TiSnNbO6 (P-31c, #163) by r2SCAN+U -> wavelength (dip in reflectance) 520 nm, reflectance (dip in reflectance) 9 %
Sr7Ag7CuHg(AsO4)8 (P1, #1) by r2SCANh -> calculated band gap 1.8 eV
Na2Co3O6 (C2/m, #12) by HSE06 hybrid DFT -> sizes of the largest moments within atomic spheres (Co) 1.05 μB
ZrTe2S6 (C2/m, #12) by PBE0+SOC -> calculated band gap 1.9 eV
Sc4Ti15WN20 (P4/m, #83) by r2SCAN meta-GGA -> density 5.75 g/cm³, cohesive energy 6.63 eV/atom, states at Fermi level 0.38 per eV per atom
Ti4Mn (I4/m, #87) by r2SCAN meta-GGA -> mean Bader basin volume (Ti) 14.4 Å³, mean Bader basin volume (Mn) 20.2 Å³
MgCd2ZnO4 (P2/m, #10) by DD-RSH-CAM -> calculated widest gap near the Fermi level 3.024 eV, calculated gap between filled and empty levels 3.024 eV
avicennite (thallium(III) oxide) by r2SCAN, corrected for spin-orbit coupling -> energy of formation -0.7 eV per atom [experiment: formation enthalpy = -390 kJ/mol, or -0.809 eV/atom (298 K, Kubaschewski thermochemical tables)]
Mn2(CO3)3 (manganese(III) carbonate) (P1, #1) by r2SCAN+U -> volume 13 Å³ per atom
Cd0.0625Zn0.9375O/Mg0.3125Zn0.6875O heterostructure on a (0001) GaN substrate by HSE06 + spin-orbit coupling -> electron barrier from the first layer into the second 0.591 eV, calculated first layer's gap 2.264 eV, calculated second layer's gap 3.141 eV
P2-NaCoO2 (P63/mmc) by HSE06 hybrid DFT -> calculated least direct gap 4.15 eV, calculated band gap with spin-orbit coupling 4.04 eV
Ba4SrMn2O9 (P321, #150) by r2SCAN+U -> energy above hull 0.0 meV/atom, density 5.93 g/cm³
PbCdSn2S4 (P2/m, #10) by r2SCAN meta-GGA -> bulk modulus 62 GPa
LaInO3 (Imma) by r2SCAN meta-GGA -> bulk over shear modulus 2.75, longitudinal sound speed 5.64 km/s, transverse sound speed 2.79 km/s, mean sound speed 3.13 km/s, Debye temperature 386 K, minimum lattice thermal conductivity 1.1 W/(m K)
K2NiO2 (I4/mmm, #139) by r2SCAN+U -> mean Bader charge (K) 0.83 e, mean Bader charge (Ni) 0.75 e, mean Bader charge (O) -1.20 e
HfMnSi (Pnma, #62) by r2SCAN meta-GGA -> energy of formation -0.7 eV per atom